Calculated properties

CsMgAgTe2 (space group I-4m2) / LC-ωPBE / computed band gap 7.05 eV
In$_{2}$ZnZr (space group P4/mmm), under an applied pressure of 1.5 GPa / DFT-HSE06 / computed band gap 0.00 eV
EuCeTe$_{6}$ (space group Amm2) / DFT-HSE06 / computed band gap 0.00 eV
ThAg$_{2}$Cs$_{2}$Se$_{4}$ (space group C2/m) / DFT-HSE06 / computed band gap 1.93 eV
Ni2PdO4 (space group Cmmm) / DFT-HSE06 / computed band gap 3.00 eV
AgCeCsSe$_{3}$ (space group P2$_{1}$/m) / DFT-HSE06 / computed band gap 1.15 eV
ZrSc$_{2}$CuO (space group P4/mmm) / DFT-r2SCAN / computed band gap 0.00 eV
W$_{10}$ScY (space group C2/m) / r²SCAN+SOC / computed band gap 0.00 eV
Ag$_{4}$Sr$_{2}$SbAs$_{3}$ (space group P$\bar{4}$m2) / DFT-HSE06 / computed band gap 0.00 eV
Ta$_{6}$Al$_{8}$O$_{27}$F (space group P1) / DFT-HSE06 / computed band gap 1.38 eV
AcGaF6 (space group R-3m), at 12 GPa / r²SCAN50 / computed band gap 13.45 eV
chalcopyrite GaAgS$_{2}$ (space group I$\bar{4}$2d) / DFT-HSE06 / computed band gap 2.24 eV [observed: band gap = 2.7 eV (77 K, photoluminescence excitation)]
beta-BeO / CAM-B3LYP / computed band gap 12.62 eV [observed: BeO (P63mc): band gap = 10.6 eV]
Bi$_{2}$Cs$_{2}$O$_{5}$ (space group P1), [100] axis strained uniaxially by -1.5% / DFT-HSE06 / computed band gap 2.43 eV
C$_{2}$N$_{2}$Te$_{3}$ (space group Pnma), under an applied pressure of 1 GPa / rSCAN / computed band gap 1.60 eV
Hf4CN3 (space group P-3m1), on the lattice of Nb4CN3 / DFT-HSE06 / computed band gap 0.00 eV
PdSrBaO$_{3}$ (space group Imm2) / DFT-r2SCAN / computed band gap 0.63 eV
Pd$_{2}$ZrSr (space group P4/mmm), biaxial ε$_{∥}$ = -0.5%, (001) plane / MN12-SX / computed band gap 0.00 eV
CsCl-type LuPd (space group Pm-3m) / DFT-r2SCAN / computed band gap 0.00 eV
GaZn$_{2}$CuTe$_{4}$ (space group I$\bar{4}$2m) / DFT-HSE06 / computed band gap 1.75 eV
Ca5P3 (space group P63/mcm) / DFT-HSE06 / computed band gap 0.00 eV
RbLiNp2S4 (space group Cmcm) / DFT-HSE06 / computed band gap 1.14 eV
IrAg$_{2}$Cl$_{6}$ (space group R$\bar{3}$) / DFT-HSE06 / computed band gap 0.14 eV
TaAg$_{3}$Se$_{4}$ (space group P$\bar{4}$3m) / r²SCAN0 / computed band gap 3.39 eV